{"compound": "Cs2PaSI5", "space_group": "I4mm, tetragonal", "method": "r²SCAN+rVV10", "average volume per atom [Å^3/atom]": 43.5}
{"compound": "CaMg2Au2", "space_group": "I4/mmm, tetragonal", "method": "DFT (r2SCAN)", "average volume per atom [Å^3/atom]": 22.2}
{"compound": "V3Se4S2", "space_group": "P-6m2, hexagonal", "method": "r²SCAN+rVV10", "average volume per atom [Å^3/atom]": 20.1}
{"compound": "Co2BPSe6", "space_group": "P21/c", "method": "r²SCAN+rVV10", "average volume per atom [Å^3/atom]": 19.1}
{"compound": "CoNiGa2", "space_group": "P4/mmm", "system": "P4/mmm order with 33% unlike pairs", "method": "DFT (PBEsol)", "average volume per atom [Å^3/atom]": 11.7}
{"compound": "Sr2AlNbO6", "space_group": "Fm-3m", "system": "+3% biaxial strain in the (111) plane", "method": "hybrid DFT (HSE06)", "average volume per atom [Å^3/atom]": 12.3}
{"compound": "KMgPCl6", "space_group": "P312, trigonal", "system": "+3.6% biaxial strain in the (10-10) plane", "method": "DFT (r2SCAN)", "average volume per atom [Å^3/atom]": 28.6}
{"compound": "PuCu6Al6", "space_group": "Immm, orthorhombic", "method": "DFT (r2SCAN)", "average volume per atom [Å^3/atom]": 14.4}
{"compound": "CZTS (Cu2ZnSnS4)", "space_group": "I-4, tetragonal", "method": "r²SCAN+rVV10", "average volume per atom [Å^3/atom]": 19.6, "observed": "volume 20.02 Å³/atom (293 K, diffraction)"}
{"compound": "CdMg2Cu2", "space_group": "I4/mmm, tetragonal", "method": "DFT (PBEsol)", "average volume per atom [Å^3/atom]": 17.9}
{"compound": "CdPbF6", "space_group": "R-3, rhombohedral", "method": "DFT (PBEsol)", "average volume per atom [Å^3/atom]": 16.3}
{"compound": "NdPd2Ge2", "space_group": "I4/mmm, tetragonal", "method": "DFT (PBEsol)", "average volume per atom [Å^3/atom]": 18.4}
{"compound": "CuAl2PN4", "space_group": "Pmn2_1, orthorhombic", "method": "DFT (r2SCAN)", "average volume per atom [Å^3/atom]": 10.0}
{"compound": "NpMn2", "space_group": "Fd-3m, cubic", "method": "SOGGA11", "remark": "doubtful", "average volume per atom [Å^3/atom]": 13.5}
{"compound": "Li4RuH6", "space_group": "R-3c, rhombohedral", "method": "DFT (r2SCAN)", "average volume per atom [Å^3/atom]": 8.5}
{"compound": "Al2BiP", "space_group": "I-42d", "method": "r²SCAN+rVV10", "average volume per atom [Å^3/atom]": 25.4}
{"compound": "Ba2AgCu", "space_group": "R3m", "system": "-2% biaxial strain in the (11-20) plane", "method": "r²SCAN+rVV10+SOC", "average volume per atom [Å^3/atom]": 36.8}
{"compound": "C10H15CuN3O4", "space_group": "P-1, triclinic", "method": "r²SCAN+rVV10", "average volume per atom [Å^3/atom]": 8.9}
{"compound": "Zn2Cu3Ge", "space_group": "R-3m, rhombohedral", "method": "DFT (PBEsol)", "average volume per atom [Å^3/atom]": 13.3}
{"compound": "K2Cs2SSe", "space_group": "P4mm, tetragonal", "method": "DFT (PBEsol)", "average volume per atom [Å^3/atom]": 38.2}
{"compound": "SrAu5Al3", "space_group": "Cmcm, orthorhombic", "method": "DFT (r2SCAN)", "average volume per atom [Å^3/atom]": 20.2}
{"compound": "ScTaO4", "space_group": "Cmmm", "method": "SevenNet-0 (machine-learned potential)", "average volume per atom [Å^3/atom]": 12.2}
{"compound": "ScMo5", "space_group": "C2/m, monoclinic", "system": "-1.5% biaxial strain in the (001) plane", "method": "DFT (PBEsol)", "average volume per atom [Å^3/atom]": 15.6}
{"compound": "Mn6S4SeTe", "space_group": "Cm, monoclinic", "system": "+1.5% uniaxial strain along [001]", "method": "DFT (PBEsol)", "remark": "not the ground state", "average volume per atom [Å^3/atom]": 22.3}
{"compound": "Sr2IrRuFe2Sn4", "space_group": "C222, orthorhombic", "method": "HSEsol", "remark": "doubtful", "average volume per atom [Å^3/atom]": 21.9}
{"compound": "ZrScCu2Si2", "space_group": "Pmn2_1, orthorhombic", "system": "2 + 2 superlattice", "method": "DFT (r2SCAN)", "average volume per atom [Å^3/atom]": 15.5}
{"compound": "CePuMn2As2O2", "space_group": "P4mm, tetragonal", "method": "DFT (r2SCAN)", "average volume per atom [Å^3/atom]": 18.2}
{"compound": "AuCuGa2O4", "space_group": "P-6m2, hexagonal", "method": "LAK", "average volume per atom [Å^3/atom]": 12.0}
{"compound": "In5.25Ga1.75Te10", "space_group": "R32, rhombohedral", "system": "configurationally random alloy", "method": "r²SCAN+rVV10", "average volume per atom [Å^3/atom]": 35.1}
{"compound": "HgSnPo", "space_group": "P4/nmm, tetragonal", "method": "r²SCAN+rVV10", "average volume per atom [Å^3/atom]": 31.2}
{"compound": "Y4Au3Li", "space_group": "P4/mmm, tetragonal", "method": "DFT (PBEsol)", "average volume per atom [Å^3/atom]": 22.9}
{"compound": "TiPtTe4", "space_group": "P2/m, monoclinic", "method": "rev-vdW-DF2", "average volume per atom [Å^3/atom]": 26.6}